compound, symmetry, case, method, remark, result, experiment
4H-Ge, No. 194, -2.4% isotropic strain within the (0001) plane, GGA-PBE, without LO-TO splitting, highest optical phonon frequency at Γ 295 cm⁻¹, "unstrained Ge (diamond, Fd-3m): highest zone-centre phonon = 300.6 cm⁻¹ (Raman)"
B2 LaMg, Pm-3m, -, GGA-PBE, -, crystallographic density Dx 4.34 g cm⁻³; ΔE vs. competing phases -22 meV/atom; cohesive energy 2.98 eV atom⁻¹; electronic density of states at the Fermi level N(EF) 1.11 per eV per atom, -
Cd3BaS4, No. 221, -, GGA-PBE, -, lowest zone-centre optic mode frequency (negative when imaginary) -84.85 cm⁻¹, -
PbGeO3, No. 148, -, HSE, -, magnetic moment 0.00 μB/atom, -
Ra5Cl2F8, No. 160, "element: F, temperature: 800, vacancies: 0", "PET-MAD corrected by r2SCAN, by classical dynamics", -, base-10 logarithm of the fluorine tracer diffusion coefficient (or its upper limit) in the pristine crystal at 800 K from molecular dynamics using a DFT-corrected interatomic potential -5.49 cm²/s; base-10 logarithm of the partial ionic conductivity of fluorine at 800 K with no defects introduced (value or upper bound) -0.57 log₁₀ of S/cm; activation energy for F diffusion in the perfect crystal from MD with a DFT-corrected potential 0.30 eV, -
ZnKSb, No. 187, +4.5% isotropic strain within the (0001) plane, PBEsol+D3, -, calculated energy gap 0.00 eV, -
Sb2Si2O7, Imm2, -, HSE, -, calculated Eg^dir 5.59 eV; crystallographic density Dx 2.63 g cm⁻³; ΔE vs. competing phases 43 meV/atom, -
α-MoB2, -, pressure: 20 GPa, GGA-PBE, -, average volume per atom 8.3 Å^3/atom, MoB2 (P6/mmm) at ambient pressure: volume = 8.36 Å³/atom (diffraction)